Co₃In₂O₈ (#12)
functional: DFT-r2SCAN
cell volume per atom: 10.4 Å3/atom

Ti₄CN (#14)
functional: DFT-r2SCAN
K0: 205 GPa

ZnGaSn₂ (#123)
functional: DFT-r2SCAN
total DOS at the Fermi energy calculated with SOC: 0.43 per eV per atom

CsDyZnTe3 (Cmcm)
functional: DFT-PBEsol
unit cell dimension a: 4.342 Å
b: 16.784 Å
c-axis length: 11.488 Å
lab value: a = 4.384, b = 16.709, c = 11.619 Å (153 K, diffraction, on the paper's own axes)

Ba₂AlSbO₆ (#225)
functional: DFT-HSE06
calculated direct gap Eg^dir: 3.27 eV
calculated Eg (with SOC): 3.26 eV
calculated minimum vertical band gap in the presence of SOC: 3.26 eV

barium aluminate (BaAl₂O₄) (#40), electron transport
functional: r2SCAN + spin-orbit coupling
S at carrier concentration 1e+18 cm⁻³ and T = 900 K: -540 uV/K
S at carrier concentration 1e+19 cm⁻³ and T = 900 K: -343 uV/K
S at carrier concentration 1e+20 cm⁻³ and T = 900 K: -160 uV/K

Na₄AuPu₃S₈ (#12)
functional: DFT-r2SCAN
volume magnetization μ0M: 0.43 T
electron spin polarisation at εF: 19 %

RbAu₂Tl₂ (#12)
functional: DFT-r2SCAN
imaginary part of the interband dielectric function at 0.5 eV: 29
imaginary part of the interband dielectric function at 0.75 eV: 34
imaginary part of the interband dielectric function at 1 eV: 26
imaginary part of the interband dielectric function at 1.25 eV: 20
imaginary part of the interband dielectric function at 1.5 eV: 17
imaginary part of the interband dielectric function at 2 eV: 14

NbW₂S₂Se₄ (#156)
functional: r2SCAN+D3(BJ)
unit cell dimension a: 3.311 Å
c-axis length: 19.57 Å
calculated density: 7.515 g/cm^3
average nearest-neighbor distance: 2.509 Å

strontium fluorovanadate (Sr₅V₃O₁₂F) (#176), missing F atom
functional: r2SCAN with HSE06 band edges
remark: further charges may be stable
ZPL energy for hole capture by the 0 charge state: 4.69 eV
dFC (hole capture, initial charge state 0): 0.52 eV
avg. phonon energy (h⁺ capture at q = 0): 83 meV
lower bound on the electron–phonon coupling strength (Huang–Rhys S) for hole capture at defect charge 0: 6.2
classical barrier ΔEb for non-radiative hole capture in the 0 charge state: 8.45 eV
PL peak position for radiative hole capture by the 0 charge state: 4.18 eV

Nb₃SiC (#63), (130) surface, Si termination above Nb
functional: DFT-r2SCAN
work function Φ: 4.33 eV

CdI2-type cobalt dioxide, temperature: 600 K
functional: r2SCAN+U+rVV10
single-grain lattice thermal conductivity κl (a axis, 100 nm grain): 59 W m⁻¹ K⁻¹
phonon thermal conductivity in the b direction inside one 100 nm grain: 59 W m⁻¹ K⁻¹
grain-interior phonon thermal conductivity parallel to c at 100 nm grain size: 1.6 W m⁻¹ K⁻¹

Cu3AgZn2Si2S8 (P1)
functional: DFT-PBEsol
CBM effective mass: 0.21 mₑ

ZnGa₄Al₂ (#11)
functional: DFT-r2SCAN
lightness (L*): 94
CIELAB red-green coordinate a*: 0.00
colour coordinate b*: 0.00
C*ab: 0.00

CCPS (CuCrP₂S₆) (#5)
functional: r2SCAN+rVV10
remark: the magnetic order is undecided
highest magnetic moment on any atom: 2.80 μ_B
volume magnetization μ0M: 0.00 T
E(lowest non-FM order) − E(FM): -1 meV per magnetic atom

RbUS3 (Pm-3m)
functional: DFT-HSE06
calculated direct gap Eg^dir: 1.58 eV

BiInSe₂ (#12), hole carriers
functional: HSE06 + spin-orbit coupling
S at carrier concentration 1e+18 cm⁻³ and T = 900 K: 27 uV/K
S at carrier concentration 1e+19 cm⁻³ and T = 900 K: 29 uV/K
S at carrier concentration 1e+20 cm⁻³ and T = 900 K: 46 uV/K
S at carrier concentration 1e+21 cm⁻³ and T = 900 K: 21 uV/K

Na6VI8 (Fm-3m)
functional: r2SCAN + spin-orbit coupling
magnetic anisotropy energy density: -0.0032 MJ/m³
magnetic anisotropy ΔE: -0.010 meV per magnetic atom

NaSb2F7·H2O (P21/c)
functional: DFT-r2SCAN
ΔE(VB1–VB2): 0.00 eV

Nb₂₈.₅₇O₇₁.₄₃ glass, Ru on the Nb site, average over sites
functional: DFT-HSE06
remark: this method failed its lab check; a learned potential made the glass
U_eff = E(q+1) + E(q−1) − 2E(q) at q = 0: 0.76 eV
U_eff = E(q+1) + E(q−1) − 2E(q) at q = -1: 0.56 eV
U_eff = E(q+1) + E(q−1) − 2E(q) at q = -2: 0.55 eV

CaLa2YAs4 (P2/m)
functional: r2SCAN+rVV10
ε1 at 633 nm: 4.0
Im(ε) at 633 nm: 6.2

AgCuZrTe₃ (#12), hole carriers
functional: r2SCAN + spin-orbit coupling
remark: The undoped crystal's own electrons and holes change the coefficient by 10 μV/K or more up to 10¹⁸ per cm³ at 300 K, up to 10¹⁹ at 600 K and up to 10²⁰ at 900 K, and the second set's often at heavier doping and lower temperature too. Those values hang on the gap, and on giving electrons and holes the same relaxation time. r2SCAN usually makes a gap too narrow. HSE06 gives these bands a gap of 0.54 eV
S at carrier concentration 1e+18 cm⁻³ and T = 900 K: 29 uV/K
S at carrier concentration 1e+19 cm⁻³ and T = 900 K: 70 uV/K
S at carrier concentration 1e+20 cm⁻³ and T = 900 K: 189 uV/K
S at carrier concentration 1e+21 cm⁻³ and T = 900 K: 96 uV/K

Fe3CoPd2Ni6 (P4mm), +1% biaxial strain in the (110) plane
functional: PET-OMat-S (machine-learned potential)
E_strain: 2.497 meV/atom
mean in-plane stress σ∥ (positive = tensile): 3.370 GPa

Li2ZnGeS4 (Pc), Si substituting for Ge, 1 in 8
functional: DFT-HSE06
calculated widest band gap in the vicinity of the Fermi level: 3.946 eV
calculated HOMO-LUMO gap: 3.946 eV
lab value: undoped Li2ZnGeS4 (β, monoclinic, Pc): band gap = 3.49 eV

Sr₂Pa₂O₇ (#74)
functional: DFT-r2SCAN
enthalpy of formation: -3.68 eV per atom

Y5NiSe4 (I4/m)
functional: DFT-HSE06
highest Ni on-site moment magnitude within atom-centered spheres: 0.27 μ_B

HfAuAl (P-62m)
functional: DFT-r2SCAN
imaginary part of the interband dielectric function at 0.5 eV: 40
imaginary part of the interband dielectric function at 0.75 eV: 32
imaginary part of the interband dielectric function at 1 eV: 26
imaginary part of the interband dielectric function at 1.25 eV: 33
imaginary part of the interband dielectric function at 1.5 eV: 32
imaginary part of the interband dielectric function at 2 eV: 21

Zn₂VO₄ (#12)
functional: r2SCAN+U
B/G ratio: 1.56
longitudinal wave speed cL: 5.07 km s⁻¹
shear sound velocity: 2.98 km s⁻¹
average acoustic velocity: 3.30 km s⁻¹
Debye temperature θD: 449 K
theoretical minimum κL: 1.3 W m⁻¹ K⁻¹

plutonium oxyfluoride (PuOF) (#129)
functional: DFT-r2SCAN
enthalpy of formation: -3.83 eV per atom

Ca₂La₂MgTi₃O₁₂ (#14)
functional: DFT-r2SCAN
c-axis electron effective mass: 0.59 mₑ
electron effective mass along [010]: 0.78 mₑ

ytterbium dodecaboride (YbB₁₂) (#225)
functional: DFT-r2SCAN
bulk modulus (K): 215 GPa
lab value: bulk modulus = 201.5 GPa (single crystal, 0 K, ultrasonic pulse-echo)

Sn(SCN)F (#62), Ag interstitial
functional: r2SCAN+rVV10, against HSE06's band edges
EC − ED: 1.61 eV
acceptor ionization energy ΔEA from the valence band edge: 1.95 eV
ionisation energy of the defect's deepest level with respect to the closer band edge: 1.61 eV